First-principles data

Na2CeN2 (space group P-3m1) by PET-OMat-S (machine-learned potential) => G_Hill 37.21 GPa, modulus of elasticity (Hill average) 89.95 GPa, single-crystal elastic constant C11 177.3 GPa, single-crystal elastic constant C12 77.55 GPa, single-crystal elastic constant C13 24.08 GPa, single-crystal elastic constant C33 32.67 GPa
CuAu-ordered copper gallium diselenide by PET-OMAD-S (machine-learned potential) => G_Hill 27.19 GPa, modulus of elasticity (Hill average) 71.88 GPa, single-crystal elastic constant C11 108.5 GPa, single-crystal elastic constant C12 36.49 GPa, single-crystal elastic constant C13 56.33 GPa, single-crystal elastic constant C33 88.83 GPa
KTi2H2F11 (space group P-1) by r2SCAN => heat of formation -3.1 eV/atom
cesium hexabromotungstate(IV) (Cs2WBr6) (space group Fm-3m, #225) by r²SCAN+U+rVV10 => magnitude of the W spin magnetic moment with spin-orbit coupling 1.38 Bohr magnetons
Bi2CCa6 (space group Fm-3m, #225) by r²SCANh => atomic volume 29 Å³ per atom
AlN (space group P63/mmc) by PBEsol => computed minimum direct band gap 5.059 eV; vs experiment: AlN (F-43m): smallest direct gap 5.93 eV (film, spectroscopic ellipsometry)
Ba3Ti20O40 (space group C2/m) by r²SCAN+U => me* 12.00 m_e
3R-calcium digermanide (space group R-3m, #166) by r2SCAN => bare Drude plasma energy 1.87 eV, minimum Drude plasma frequency over polarization directions 1.62 eV, lowest bulk plasmon energy 0.60 eV, onset of interband transitions 0.99 eV, spectral width of the transmission window above the plasmon 0.40 eV, absorptance averaged over the solar spectrum in the opaque limit 58 %
Cs2F12MgPd3 (space group R-3m, #166) by r2SCAN => magnetic moment 0.0 μB/atom
La4S5Se (space group Immm, #71) by r²SCAN+rVV10 => shear modulus μ 26.5 GPa, Young's modulus 70.1 GPa, transverse contraction ratio 0.32, crystallographic density Dx 4.59 g cm⁻³, bulk modulus (K) 65.7 GPa, universal anisotropic index 0.88
TmOs2Si2 (space group I4/mmm) by r2SCAN => avg. Bader charge (Tm) 1.75 e, avg. Bader charge (Os) -1.60 e, avg. Bader charge (Si) 0.72 e
IrSi2Y6 (space group P-62m, #189) by r2SCAN => R(450 nm) 42 %, R(550 nm) 39 %, R(633 nm) 40 %, R(650 nm) 41 %
PbZrO3 (space group Pbam) by HSE06 => high-frequency dielectric constant 5.29, refractive index (RI) 2.30, linear birefringence 0.047, reflectance R (hν < Eg) 0.155, electronic polarisability 10.1 Å³ per formula unit; vs experiment: electronic permittivity 4.8, refractive index 2.16 (at 589 nm, least principal value)
Si3C2Sn (space group Cm) by PBEsol => atomic volume 16 Å³ per atom
CaCl2N2 (space group C2/m, #12), (001) in-plane biaxial strain of +2.4% by G0W0+BSE (remark: doubtful: the result may have an error that comes from the set-up or the analysis) => binding energy of the first direct exciton 3.759 eV
AgBiCa (space group P63/mmc, #194) by r²SCAN+rVV10 => modulus of volume elasticity 41 GPa
L10-ordered GaMn(100) surface by r2SCAN => surface formation energy 1.5 J/m²
GdO4Pa (space group R-3m, #166) by HSE06 => computed electronic band gap 5.0 eV
AuBi2Pt (space group P-3m1, #164) by WC => computed electronic band gap 0.0 eV
InNi2Sc (space group P63/mmc, #194) by r2SCAN => absolute value of eQV_zz/h at the nickel nucleus 11.5 MHz, highest Ni NQR frequency 5.74 MHz, principal component of the electric field gradient at the indium site 19.2 ×10²¹ V/m², asymmetry parameter η of the In EFG tensor 0.00, absolute value of eQV_zz/h at the indium nucleus 358 MHz, highest In NQR frequency 59.7 MHz
stannite Cu2HgSe4Sn (space group I-42m, #121), 300 K by r2SCAN => Λ_median of heat-carrying phonons 76 nm, median group speed of heat-conducting phonon modes 1.8 km s⁻¹, thermal-conductivity-weighted median phonon lifetime 42 ps
Sr3SF3 (space group R-3) by r2SCAN => Sr RMS displacement per axis at 0 K 0.042 angstrom, S RMS displacement per axis at 0 K 0.053 angstrom, F RMS displacement per axis at 0 K 0.066 angstrom
Ag4GeMg3 (space group I4/mmm, #139) by r2SCAN => interband part of Im ε(ω) at a photon energy of 3 eV 11, interband part of Im ε(ω) at a photon energy of 5 eV 2.7
SrTe4Y2 (space group P2/m, #10) by PET-OMAD-S (machine-learned potential) => G_Hill 18.87 GPa, modulus of elasticity (Hill average) 47.05 GPa, Poisson's ratio νH in the Hill approximation 0.247, longitudinal sound speed in the polycrystalline material 3.284 km s⁻¹, speed of sound (shear waves, polycrystal) 1.905 km s⁻¹, elastic-constant Debye temperature TD 191.7 K